1. rhombohedral BiPa3S8 (R-3m, No. 166): hybrid DFT (HSE06) calculated band gap 0.73 eV
2. triclinic C13H14O3S (P-1, No. 2): hybrid DFT (HSE06) calculated band gap 4.24 eV
3. (001)-oriented orthorhombic Ti5TaRu6 surface (Immm, No. 71), 13.0 Å thick film: r2SCAN+SOC calculated band gap 0.00 eV
4. monoclinic SO3 (P21/c, No. 14), (001) plane strained biaxially by +2.25%, remaining dimensions unchanged: HSE06+D3(BJ) calculated band gap 7.69 eV
5. CrVO4-type InVO4: HSE06+D3 calculated band gap 4.85 eV
6. monoclinic Tl2Np2ZrSe6 (C2/m, No. 12): hybrid DFT (HSE06) calculated band gap 1.09 eV
7. monoclinic C10H18BaN2O18 (C2/m, No. 12): hybrid DFT (HSE06) calculated band gap 4.89 eV
8. monoclinic MgTa2Ir3Sb3 (Cc, No. 9): hybrid DFT (HSE06) calculated band gap 1.53 eV
9. cubic Zn2AgS4 (Fd-3m, No. 227): HSE12s calculated band gap 0.00 eV
10. tetragonal Sr2HfS4 (I-42d, No. 122): hybrid DFT (HSE06) calculated band gap 2.26 eV
11. triclinic Fe5Nb(PO4)6 (P1, No. 1): r2SCAN+U calculated band gap 1.67 eV
12. orthorhombic Na2GeBr2Cl2 (Cmmm, No. 65): DFT (r2SCAN) calculated band gap 3.15 eV
13. SnCO3 (Pnma): hybrid DFT (HSE06) calculated band gap 3.70 eV
14. 1T-MnO2 (P-3m1, No. 164): hybrid DFT (HSE06) calculated band gap 3.41 eV [measured: MnO2 (β, P42/mnm): band gap = 0.26 eV]
15. hexagonal Pd2TiIn (P63/mmc, No. 194): DFT (r2SCAN) calculated band gap 0.00 eV
16. monoclinic NaCuF4 (P21/c, No. 14): hybrid DFT (HSE06) calculated band gap 3.72 eV
17. MgZr2As2 (P4/mbm): DFT (r2SCAN) calculated band gap 0.00 eV
18. cubic RaSrMgMoO6 (F-43m, No. 216), at the lattice parameters of BaSrMgMoO6: r2SCANh calculated band gap 3.33 eV
19. monoclinic TiNbVO6 (Pc, No. 7): hybrid DFT (HSE06) calculated band gap 2.28 eV
20. thortveitite-type Mn2V2O7: r2SCAN+U calculated band gap 1.29 eV [measured: band gap = 1.75 eV (beta, monoclinic thortveitite-like, powder, UV-vis diffuse reflectance)]
21. monoclinic ThZrN2Te (P21/m, No. 11): hybrid DFT (HSE06) calculated band gap 1.78 eV
22. orthorhombic Ti4N (Cmmm, No. 65): DFT (r2SCAN) calculated band gap 0.00 eV
23. Mn3RhAs4 (P2/m): hybrid DFT (HSE06) calculated band gap 0.00 eV
24. monoclinic WMo2O8 (C2/m, No. 12): hybrid DFT (HSE06) calculated band gap 0.48 eV
25. monoclinic Hf3N4 (C2/m, No. 12): hybrid DFT (HSE06) calculated band gap 1.90 eV [measured: Hf3N4 (cubic (c-Hf3N4), I-43d): band gap = 1.8 eV]
26. BiSb3S6 (Pmc21): hybrid DFT (HSE06) calculated band gap 1.77 eV
27. tetragonal ZnSc4Zr (P4/mmm, No. 123): hybrid DFT (HSE06) calculated band gap 0.00 eV
28. C16H14CuIN2S3 (P-1): hybrid DFT (HSE06) calculated band gap 2.99 eV
29. PdRuF5 (P-1): hybrid DFT (HSE06) calculated band gap 0.40 eV
30. tetragonal MgCd2ZnS4 (I-4, No. 82): hybrid DFT (HSE06) calculated band gap 2.94 eV
31. orthorhombic La3AgIn (Cmcm, No. 63): DFT (r2SCAN) calculated band gap 0.00 eV
32. CdTiN2 (R-3m), on the lattice of CdHfN2: AM05 calculated band gap 0.78 eV